Crystal  Space group  Case  Functional  Average volume per atom [Å3/atom]  lab value
perovskite PrScO3  -  -  optB88-vdW  13.2  volume = 13.01 Å³/atom (298 K, diffraction)
Y2PtZn  Amm2, orthorhombic  -  r2SCAN  22.7  -
2H-YCuO2  -  +2.4% (10-10) biaxial strain  PET-OMAD-S+D3(BJ) (machine-learned potential)  15.2  -
Ta12Nb12In7C12  P-6m2  -  r2SCAN  15.1  -
BiSb3STe5  R3m  -  SCAN+rVV10  31.2  -
LiBiCl4  P21/c  -  r2SCAN  26.8  -
Nb8W2Mo  C2/m, monoclinic  -  r2SCAN  17.3  -
C21H24O11  P1, triclinic  -  r²SCAN+rVV10  9.4  -